First-principles data

compound; symmetry; experiment; functional; spin magnetization μ₀M [T]
Pt₁₂Rh₃Mn; P4/mmm; -; r2SCAN + SOC; 0.10
Pt₂Ru₂Ni; I4/mmm; -; r2SCAN + SOC; 0.21
Fe2CuGa; P4/mmm; Fe2CuGa (F-43m): saturation moment per atom 0.9 μB (polycrystal, 5 K, SQUID magnetometry at 5 T); r2SCAN + SOC; 1.21
BiPd₉Mn₂; P4/mmm; -; r2SCAN + SOC; 0.62